Computed values

LiYCdCl6 [P-31c]
functional: r2SCAN+rVV10
hole mass (in the ab plane): 9.7 m_e
hole mass (along c): 1.5 m_e

C$_{18}$H$_{16}$CuNa$_{2}$O$_{16}$ [P$\bar{1}$]
functional: r2SCAN+rVV10
net magnetic moment: 0.02 μB/atom

CoRhGe$_{2}$ (cobalt rhodium germanide) [Pmc2$_{1}$]
functional: r2SCAN
resistivity times mean free path along worst axis: 119 ×10⁻¹⁶ Ω m²

Sc-Ni-Au compound ScNi$_{4}$Au [F$\bar{4}$3m]
functional: mBEEF
density of states within about 0.4 eV of the Fermi level: 0.894 states/eV per atom

β-Al$_{0.25}$In$_{0.25}$Ga$_{1.5}$O$_{3}$/β-(Al$_{x}$Ga$_{1-x}$)$_{2}$O$_{3}$ (x = 0.25) heterostructure, coherently strained to (010)-oriented β-Al$_{0.25}$In$_{0.25}$Ga$_{1.5}$O$_{3}$
functional: a dielectric-dependent hybrid+SOC
remark: this method failed a lab check: barrier for holes
hole barrier from the first layer into the second: -0.0785 eV

MgZnBiSbN$_{4}$ [Pc], biaxial ε$_{∥}$ = +2%, (001) plane
functional: DSH
onset of strong absorption (10 per μm): 2.491 eV
reflectance at 589 nm: 27.01 %
refractive index at 589 nm: 3.164
extinction coefficient at 589 nm: 0.000
refractive index at 193 nm: 2.179
extinction coefficient at 193 nm: 1.558

Ta2VSb [Ama2]
functional: r2SCAN
field gradient Vzz (V): -3.81 ×10²¹ V/m²
field gradient's asymmetry (V): 0.22
quadrupole coupling size (V): 4.79 MHz
highest NQR line (V): 1.02 MHz
field gradient Vzz (Sb): -2.51 ×10²¹ V/m²
field gradient's asymmetry (Sb): 0.83

C$_{17}$H$_{15}$N$_{7}$O [P$\bar{1}$]
functional: r2SCAN+rVV10
electron mass (at 2° from [101]): 1.5 m_e
electron mass (at 17° from a): 23 m_e

KCoMnS$_{3}$ (potassium cobalt manganese sulfide) [P2$_{1}$/m]
functional: r2SCAN
calculated least direct gap: 0.54 eV

Pd2Si [P-62m], -2% biaxial strain in the (10-10) plane
functional: r2SCAN
volume: 13.9 Å³/atom
experimental value: unstrained Pd2Si (P-62m): volume 13.94 Å³/atom (diffraction)

Ba$_{2}$Ca$_{2}$P$_{2}$S [I4/mmm]
functional: r2SCAN+rVV10 shifted to the HSE06 gap
refractive index at 589 nm (across c): 3.25
refractive index at 589 nm (along c): 3.17

Si$_{3}$As$_{4}$ [P$\bar{4}$3m], n-type carriers
functional: HSE06+SOC
Seebeck coefficient at 300 K (doping 1e+18 per cm³): -444 μV/K
Seebeck coefficient at 300 K (doping 1e+19 per cm³): -253 μV/K
Seebeck coefficient at 300 K (doping 1e+20 per cm³): -101 μV/K
Seebeck coefficient at 300 K (doping 1e+21 per cm³): -24 μV/K

NaTl$_{2}$SbCl$_{6}$ [P2$_{1}$/c]
functional: r2SCAN+rVV10
field gradient Vzz (Sb): -0.69 ×10²¹ V/m²
field gradient's asymmetry (Sb): 0.62
quadrupole coupling size (Sb): 9.07 MHz
highest NQR line (Sb): 2.56 MHz

Lu-Ni-Cd compound LuNi$_{2}$Cd [Fm$\bar{3}$m]
functional: r2SCAN
formation energy: -0.22 eV/atom

CaFe$_{4}$Sb$_{12}$ skutterudite
functional: HSE06
remark: in its own antiferromagnetic order
net magnetic moment: 0.00 μB/atom

monoclinic BaAgAsTe3(110) surface [#11], film thickness 11.6 Å
functional: rev-vdW-DF2
surface electron affinity: 3.35 eV

Hf$_{2}$Zr$_{2}$NbN$_{5}$ (hafnium zirconium niobium nitride) [R$\bar{3}$m]
functional: HISS
remark: doubtful
density of states within about 0.2 eV of the Fermi level: 0.258 states/eV per atom

Ag3O2(CO3)2 [P21/c]
functional: r2SCAN
distance to the next valence band of its spin: 0.00 eV

YBiO$_{3}$ (yttrium bismuth oxide) [R3c]
functional: r2SCAN
shear modulus: 26.9 GPa
Young's modulus: 68.1 GPa
Poisson ratio: 0.27
density: 7.23 g/cm³
hydrostatic bulk modulus: 45.5 GPa
universal anisotropy index: 1.6

YZn(111)/SrCaSn(001) interface
functional: r2SCAN+rVV10
shortest distance across: 3.03 Å
interface dipole: 1.33 eV

Sc4GeAsTe2 [P2/m]
functional: r2SCAN
elastic constant (C44): 58.6 GPa
elastic constant (C55): 58.4 GPa
elastic constant (C66): 51.0 GPa
elastic constant (C15): -14.8 GPa
elastic constant (C25): 14.8 GPa
elastic constant (C35): -0.2 GPa

Ag2CdSiSeTe3 [Cm]
functional: BEEF-vdW
lowest optical phonon at the zone centre (negative if imaginary): 24.17 cm⁻¹

C$_{4}$O$_{2}$Se$_{4}$ [P2$_{1}$/c], under biaxial strain of +1.5% in the (010) plane, other dimensions fixed
functional: EV93
hole mass (harmonic mean over directions): 4.609 m_e

Sr$_{2}$RuAgN (strontium ruthenium silver nitride) [P4/mmm]
functional: r2SCAN
formation energy: -0.42 eV/atom